Calculated properties

## intermetallic CaLaMg$_2$Sn$_2$ (space group P-3m1)
r²SCAN results
energy above hull: 43 meV/atom
cohesive energy: 3.29 eV/atom
states at Fermi level: 0.35 per eV per atom
unenhanced Sommerfeld coefficient: 4.92 mJ/(mol K²)
density: 4.77 g/cm³
formation energy with spin-orbit coupling: -0.637 eV/atom

## CuAl (space group C2/m)
r²SCAN results
energy above hull: 66 meV/atom
cohesive energy: 3.92 eV/atom
states at Fermi level: 0.23 per eV per atom
unenhanced Sommerfeld coefficient: 1.10 mJ/(mol K²)
density: 5.74 g/cm³
observed: CuAl (η, C2/m): density = 5.31 g/cm³

## intermetallic CoNi$_5$ (space group P-62m)
PBEsol+DMFT results
electronic heat capacity coefficient γ: 143.70 mJ/(mol K²)

## zinc molybdenum oxide Zn$_3$Mo$_2$O$_9$ (space group P2$_1$/m)
r²SCAN results
isochoric heat capacity (50 K): 64 J/(mol K)
isochoric heat capacity (100 K): 140 J/(mol K)
isochoric heat capacity (200 K): 224 J/(mol K)
isochoric heat capacity (298 K): 267 J/(mol K)
isochoric heat capacity (600 K): 319 J/(mol K)
isochoric heat capacity (1000 K): 337 J/(mol K)

## intermetallic BaZn$_2$Ga$_2$ (space group I4/mmm)
r²SCAN results
energy above hull: 54 meV/atom
cohesive energy: 2.49 eV/atom
states at Fermi level: 0.42 per eV per atom
unenhanced Sommerfeld coefficient: 5.00 mJ/(mol K²)
density: 6.15 g/cm³

## pyrite-type RuS2 (space group Pa-3)
GGA-PBEsol results
lowest optical phonon at the zone centre (negative if imaginary): 178.7 cm⁻¹
mean linear thermal expansion coefficient at 300 K: 5.942 10⁻⁶/K
mean Grüneisen parameter at 300 K: 1.494
heat capacity at constant pressure at 300 K: 62.19 J/(mol K)
entropy at 298.15 K: 55.77 J/(mol K)
observed: heat capacity = 60.81 J/(mol K) (powder, 298.15 K, adiabatic calorimetry), standard entropy = 48 J/(mol K) (cubic, 298 K)

## Sr4CoMn2O9 (space group P1)
r2SCAN+U results
isochoric heat capacity (50 K): 59 J/(mol K)
isochoric heat capacity (100 K): 149 J/(mol K)
isochoric heat capacity (200 K): 264 J/(mol K)
isochoric heat capacity (298 K): 320 J/(mol K)
isochoric heat capacity (600 K): 376 J/(mol K)
isochoric heat capacity (1000 K): 390 J/(mol K)

## cobalt aluminum silicide Co$_3$Al$_2$Si (space group P-3m1)
PBEsol+DMFT results
electronic heat capacity coefficient γ: 29.490 mJ/(mol K²)